MnGeTe<sub>3</sub> in R-3, no. 148, spins ferromagnetic | r²SCAN+rVV10 | density of states within about 0.4 eV of the Fermi energy: 0.399 states/eV per atom | spin polarisation of the electronic states near the Fermi level: 56.94 % | maximum local spin moment: 3.915 Bohr magnetons
Co<sub>7</sub>Zr<sub>4</sub>Ge<sub>6</sub> in Im-3m, no. 229, In atom occupying a Zr lattice site (InZr), 1 in 8 | r2SCAN | density of states within about 0.4 eV of the Fermi energy: 0.514 states/eV per atom
YPt2Ge2 in I4/mmm | PBEsol+SOC | density of states within about 0.4 eV of the Fermi energy: 0.555 states/eV per atom
L12 Cu<sub>3</sub>Pt, Au atom occupying a Pt lattice site (AuPt), 1 in 8 | HSE12s | density of states within about 0.4 eV of the Fermi energy: 0.199 states/eV per atom
RuFeSr<sub>3</sub>O<sub>8</sub> in R3m, no. 160 | LDA | density of states within about 0.4 eV of the Fermi energy: 0.554 states/eV per atom | spin polarisation of the electronic states near the Fermi level: 31.24 % | maximum local spin moment: 2.580 Bohr magnetons
Al<sub>8</sub>Fe<sub>4</sub>Ca in I4/mmm, no. 139 | HSE06 | density of states within about 0.4 eV of the Fermi energy: 0.292 states/eV per atom | spin polarisation of the electronic states near the Fermi level: -22.65 % | maximum local spin moment: 2.672 Bohr magnetons; vs experiment: ordered moment 0.714 μB (for Fe, 4 K, neutron powder diffraction)
Fe<sub>8</sub>Ta<sub>3</sub>Mg in P3m1, no. 156, neutral Fe vacancy (VFe) (site 2 of 4), 36-atom cell | r2SCAN | density of states within about 0.4 eV of the Fermi energy: 0.735 states/eV per atom | spin polarisation of the electronic states near the Fermi level: 6.50 % | M<sub>tot</sub> per cell: 45.23 Bohr magnetons | maximum local spin moment: 2.642 Bohr magnetons
MgCoPtSi2 in C2/m, 1 + 1 superlattice | PBEsol | density of states within about 0.4 eV of the Fermi energy: 0.511 states/eV per atom